First-principles data

DFT-HSE06 run on NaPSe3 (C2/m) finished: theoretical minimum direct band gap = 2.398 eV
DFT-HSE06 run on monoclinic Ga2S3 (Cc), -0.5% uniaxial strain along [010] finished: theoretical minimum direct band gap = 2.924 eV, energy relative to the unstrained structure = 0.095 meV per atom, uniaxial stress (tension positive) = -0.265 GPa; vs experimental value: unstrained Ga2S3 (monoclinic, Cc): band gap 3.05 eV (single crystal, 300 K, thermoreflectance)
DFT (LDA) run on ordered Ga1.5Al0.5NP (Cm) (remark: doubtful: the gap is so narrow that the bands may be crossed or inverted) finished: theoretical minimum direct band gap = 0.192 eV
DFT-PBEsol run on ZnO (R3m), -2% biaxial strain in the (10-10) plane finished: theoretical minimum direct band gap = 0.609 eV; vs experimental value: unstrained ZnO (adamantine, P63mc): band gap 3.3 eV (300 K)
DFT (LDA) run on CsRb2NbSe3Te (Cm) finished: theoretical minimum direct band gap = 1.769 eV
DFT-r2SCAN run on CuPO4 (I-4), on the lattice of CuAsO4 finished: theoretical minimum direct band gap = 0.819 eV
r²SCAN+D3(BJ) run on SrO2 (Cmcm), +2% biaxial strain in the (001) plane finished: theoretical minimum direct band gap = 3.258 eV
LDA+SOC run on Cs2SnH6 (Fm-3m) finished: theoretical minimum direct band gap = 1.796 eV
DFT-HSE06 run on SrPb2N2 (P-3m1), on the lattice of SrCa2N2 finished: theoretical minimum direct band gap = 0.711 eV
DFT-HSE06 run on elpasolite Cs2KAlF6 finished: theoretical minimum direct band gap = 9.228 eV
B3PW91 run on Ga8Te5Se3 (Pm), Pm order with 53% unlike pairs finished: theoretical minimum direct band gap = 1.569 eV
DFT-HSE06 run on RbKLiTiOF5 (Imm2) finished: theoretical minimum direct band gap = 6.131 eV
DFT-HSE06 run on chalcopyrite silver indium ditelluride, at 0.5 GPa finished: theoretical minimum direct band gap = 1.010 eV; vs experimental value: AgInTe2 (I-42d) at ambient pressure: smallest direct gap 1.12 eV (300 K, absorption)
vdW-DF3-opt2 run on ZnSiSbAs (I212121) finished: theoretical minimum direct band gap = 0.252 eV
HISS+SOC run on chalcopyrite silver aluminium diselenide (I-42d) finished: theoretical minimum direct band gap = 2.732 eV; vs experimental value: band gap 2.55 eV
DFT-r2SCAN run on CdGa4P4Se (R3m), +0.5% uniaxial strain along [0001] finished: theoretical minimum direct band gap = 1.662 eV
DFT-HSE06 run on ordered SnS0.8Te0.2 (C2/m), on the lattice of Pb5S4Te finished: theoretical minimum direct band gap = 0.248 eV
DFT-PBEsol run on CuCdAlSe3 (Cm), on the lattice of CuCdAlS3 finished: theoretical minimum direct band gap = 0.799 eV
HSE06+D3(BJ) run on AsSF (P21) finished: theoretical minimum direct band gap = 3.299 eV, orientationally averaged effective hole mass (harmonic average) = 1.001 mₑ
GLLB-SC run on Ba3SSe2 (Immm) finished: theoretical minimum direct band gap = 4.280 eV
SCAN+rVV10 run on C34H16 (P21/c), -0.75% biaxial strain in the (001) plane finished: theoretical minimum direct band gap = 1.620 eV
DFT-HSE06 run on ordered AlP0.5As0.5 (R3m), +2.25% biaxial strain in the (0001) plane finished: theoretical minimum direct band gap = 2.631 eV
r²SCAN+rVV10 run on CaMg5Se6 (C2/m), +0.5% biaxial strain in the (100) plane finished: theoretical minimum direct band gap = 3.202 eV
DFT-HSE06 run on TiSiO4 (titanium orthosilicate) (Cmmm) finished: theoretical minimum direct band gap = 2.675 eV, orientationally averaged effective hole mass (harmonic average) = 1.724 mₑ
RS-DDH run on CS14 (R-3m), at 1.5 GPa finished: theoretical minimum direct band gap = 4.012 eV
DD-r²SCANH run on NaBrF2 (P63/mmc), -1.5% uniaxial strain along [0001] finished: theoretical minimum direct band gap = 5.759 eV
GW (G₀W₀@PBE) run on AgAlS2 (silver thioaluminate) (Pna21), (010) face, 3.9 Å film finished: theoretical minimum direct band gap = 5.011 eV; vs experimental value: bulk AgAlS2 (chalcopyrite, I-42d): band gap 3.13 eV
DFT-PBEsol run on AlAsS3Se (P1) finished: theoretical minimum direct band gap = 1.335 eV
HISS run on magnesium metasilicate post-perovskite (Cmcm), +1.12% shear strain between [010] and [100] finished: theoretical minimum direct band gap = 8.636 eV, energy relative to the unstrained structure = 0.259 meV per atom, shearing stress = 0.937 GPa; vs experimental value: unstrained MgSiO3 (enstatite, Pbca): band gap 8.8 eV (300 K, normal-incidence specular reflectance)
sX-LDA run on B2NP (Pmn21) finished: theoretical minimum direct band gap = 1.094 eV, orientationally averaged effective hole mass (harmonic average) = 0.357 mₑ
HISS run on ordered Mg0.2Cd0.8Se0.2Te0.8 (Imm2) finished: theoretical minimum direct band gap = 2.030 eV, orientationally averaged effective hole mass (harmonic average) = 0.310 mₑ
AM05 run on InLiO2 (P63/mmc) finished: theoretical minimum direct band gap = 1.922 eV